MgO (space group Fm-3m), -0.5% biaxial strain in the (001) plane by GW (G0W0@PBE) -> calculated smallest direct gap 7.229 eV [experimental value: unstrained MgO (Fm-3m): band gap = 7.8 eV (direct)]
GeSiO4 (space group Cmmm), +2% uniaxial strain along [100] by PBE -> calculated smallest direct gap 2.978 eV
gallium phosphide (GaP) (space group F-43m), on the lattice of GaAs by GW (G0W0@PBEsol) -> calculated smallest direct gap 1.601 eV [experimental value: unstrained GaP (F-43m): smallest direct gap = 2.78 eV (298 K, at zone centre)]
ScYAlN3 (space group P3m1) by PW91 -> calculated smallest direct gap 1.502 eV
TlLiO2 (space group I41/amd) by HSE06 -> calculated smallest direct gap 2.495 eV
Mg4CdZnO6 (space group P2/m), at 8 GPa by HSE06@PBE -> calculated smallest direct gap 4.523 eV
cubic perovskite CsCaBr3 (space group Pm-3m) by r2SCAN -> calculated smallest direct gap 5.445 eV
cesium auride (CsAu) (space group Pm-3m) by TASK -> calculated smallest direct gap 2.660 eV
MoWO6 (space group Pmm2) by HSE06@PBE -> calculated smallest direct gap 2.235 eV
rhombohedral lanthanum aluminate by PBEsol -> calculated smallest direct gap 3.977 eV [experimental value: band gap = 5.6 eV (single crystal, optical measurement)]
vacancy-ordered double perovskite cesium hexachlorostannate, +0.5% biaxial strain in the (001) plane by HSE06@PBE -> calculated smallest direct gap 4.027 eV [experimental value: unstrained Cs2SnCl6 (Fm-3m): optical gap = 4.39 eV (powder, UV-vis absorption edge)]
PbCdSe2 (space group P3m1) by HSE06@PBE -> calculated smallest direct gap 2.201 eV
CaBe2N2 (space group I4/mcm) by HSE06@PBE -> calculated smallest direct gap 4.004 eV
W2SeTe3 (space group P3m1), -3% uniaxial strain along [1-100] by HSE06@PBE -> calculated smallest direct gap 1.567 eV
AlBN2 (space group R3m), +1% biaxial strain in the (0001) plane by HSE06@PBE -> calculated smallest direct gap 5.455 eV
MoBaS4 (space group I41/a), -3% uniaxial strain along [001], other dimensions held by HSE06@PBE -> calculated smallest direct gap 2.079 eV